DFT results

Compound	Symmetry	System	Theory	Volume [Å³ per atom]	expt.
NbNiTa	No. 46	-	r2SCAN	16	-
LaMgAu2Zn2	P-3m1	-	r2SCAN	20	-
C₈H₂₀Cu₂I₂N₄S₄	No. 2	-	r2SCAN+rVV10	12	volume = 12.75 Å³/atom (296 K, diffraction)
Br₆RbV	No. 216	+3% uniaxial strain along [001]	PBEsol	33	-
Ca₃Ga₄Ge₆	No. 12	-	r2SCAN	21	-
Ga₄LaMg	No. 191	-	LAK	21	-
Nb₃ScZr₂	No. 189	-	r2SCAN	21	-
Al₄Cu₂Fe	No. 160	-	PBEsol	14	-
Sn7S2Se2Te3	C2/m	-1.5% uniaxial strain along [100]	PET-OMAD-S (machine-learned potential)	27	-
Ag2HgSnSeS3	Cm	-	r2SCAN	26	-
K₁₄LaO₂₀Si₄Tc	No. 82	-	r2SCAN	17	-
Cd₂O₈Sn₃	No. 12	-	LDA	13	-